Computed values

B6 Ba7 O18 Sn1 [R-3] by r2SCAN (remark: without LO-TO splitting) -> highest zone-center phonon frequency 1316 cm⁻¹
VMo2W3 [P4/mmm], on the lattice of VNb2W3 by r2SCAN (remark: without LO-TO splitting) -> highest zone-center phonon frequency 304 cm⁻¹
H1 K1 Rb2 Te1 [P4/mmm], +1% uniaxial deformation along [100] by r2SCAN (remark: without LO-TO splitting) -> highest zone-center phonon frequency 704 cm⁻¹
LaFeGe3 [I4mm] by r2SCAN (remark: without LO-TO splitting) -> highest zone-center phonon frequency 286 cm⁻¹
C₂H₉N₄O₄As [Cc], pressure: 0.5 GPa by r2SCAN+D3(BJ) (remark: without LO-TO splitting) -> highest zone-center phonon frequency 3560 cm⁻¹
Ga3AlN2Sb2 [Cm] by r2SCAN (remark: without LO-TO splitting) -> highest zone-center phonon frequency 907 cm⁻¹
Ta2TiB6 [P6/mmm] by PBEsol (remark: without LO-TO splitting) -> highest zone-center phonon frequency 902 cm⁻¹
zinc-blende ZnS [F-43m], +2.25% shear, axes [110] and [001] by BLYP+D3(BJ) (remark: without LO-TO splitting) -> highest zone-center phonon frequency 280 cm⁻¹ [measured: unstrained ZnS (F-43m): highest zone-centre phonon = 277.5 cm⁻¹ (16 K, Raman scattering)]
Ag1 Ga1 Ge1 Se4 [I-4] by r2SCAN+rVV10 (remark: without LO-TO splitting) -> highest zone-center phonon frequency 280 cm⁻¹
ordered Ge₂.₅Si₀.₅N₄ [F-43m], under biaxial strain of -0.75% in the (111) plane by r2SCAN (remark: without LO-TO splitting) -> highest zone-center phonon frequency 901 cm⁻¹
S1 Se1 Sn1 [I2₁2₁2₁] by r2SCAN (remark: without LO-TO splitting) -> highest zone-center phonon frequency 337 cm⁻¹
ordered ZrSe₀.₅S₁.₅ [C2/m] by r2SCAN+rVV10 (remark: without LO-TO splitting) -> highest zone-center phonon frequency 329 cm⁻¹
V₃NbMn₂ intermetallic [P4/mmm] by PBEsol (remark: without LO-TO splitting) -> highest zone-center phonon frequency 347 cm⁻¹
PtAu₂Zn₃ intermetallic [P4/mmm] by HSE06 (remark: without LO-TO splitting) -> highest zone-center phonon frequency 188 cm⁻¹
LaHfP2 [R-3m] by PBEsol (remark: without LO-TO splitting) -> highest zone-center phonon frequency 336 cm⁻¹
L12 Mn₃Ge [Pm-3m], under biaxial strain of +2% in the (001) plane by r2SCAN (remark: doubtful; without LO-TO splitting) -> highest zone-center phonon frequency 264 cm⁻¹
nickel gallium sulfide NiGa₂S₄ [C2] by r2SCAN (remark: without LO-TO splitting) -> highest zone-center phonon frequency 375 cm⁻¹ [measured: NiGa2S4 (trigonal layered, P-3m1): highest zone-centre phonon = 450 cm⁻¹ (single crystal, Raman scattering)]
Mn1 O6 Se2 [P2₁/c] by r2SCAN+U (remark: without LO-TO splitting) -> highest zone-center phonon frequency 828 cm⁻¹
rubidium neodymium copper sulfide RbNd₂CuS₄ [Cmcm] by r2SCAN (remark: without LO-TO splitting) -> highest zone-center phonon frequency 321 cm⁻¹
Na2BaSrP2 [P-4m2] by r2SCAN+D3(BJ) (remark: without LO-TO splitting) -> highest zone-center phonon frequency 233 cm⁻¹
lead zinc telluride PbZn₃Te₄ [I-42m] by PBEsol (remark: without LO-TO splitting) -> highest zone-center phonon frequency 187 cm⁻¹
scandium fluoride ScF₃ [Pm-3m], -3% uniaxial deformation along [110] by PBEsol (remark: without LO-TO splitting) -> highest zone-center phonon frequency 478 cm⁻¹ [measured: unstrained ScF3 (Pm-3m): highest zone-centre phonon = 520 cm⁻¹ (powder, infrared absorption band)]
Nb₄Mo₃Pt intermetallic [Pmmm], under biaxial strain of +3% in the (001) plane by HSE06 (remark: without LO-TO splitting) -> highest zone-center phonon frequency 258 cm⁻¹
ordered MgPb₂S₁.₅Se₁.₅ [Cm] by HSE06 (remark: without LO-TO splitting) -> highest zone-center phonon frequency 261 cm⁻¹
Cl5 Cs2 O1 Rh1 [Cmcm] by r2SCAN+rVV10 (remark: without LO-TO splitting) -> highest zone-center phonon frequency 780 cm⁻¹
bismuth magnesium vanadium oxide BiMgVO₅ [P2₁/c] by r2SCAN (remark: without LO-TO splitting) -> highest zone-center phonon frequency 912 cm⁻¹
ordered In₀.₆Al₀.₄As₀.₄Sb₀.₆ [R3m] by r2SCAN (remark: without LO-TO splitting) -> highest zone-center phonon frequency 342 cm⁻¹
Hf1 O6 Sr1 Te1 [P312] by PBEsol (remark: without LO-TO splitting) -> highest zone-center phonon frequency 673 cm⁻¹
As4 Ge1 S8 [F-43m] by r2SCAN+rVV10 (remark: has imaginary modes; without LO-TO splitting) -> highest zone-center phonon frequency 375 cm⁻¹
V₂AlC MAX phase, +3% uniaxial deformation along [1-100] by PET-MAD-S 1.6 (machine-learned potential) (remark: without LO-TO splitting) -> highest zone-center phonon frequency 697 cm⁻¹
Br2 Nb1 O1 [C2] by r2SCAN+rVV10 (remark: without LO-TO splitting) -> highest zone-center phonon frequency 508 cm⁻¹
O1 Sb2 Sr4 [I4mm], -2% uniaxial deformation along [001] by PBEsol (remark: without LO-TO splitting) -> highest zone-center phonon frequency 293 cm⁻¹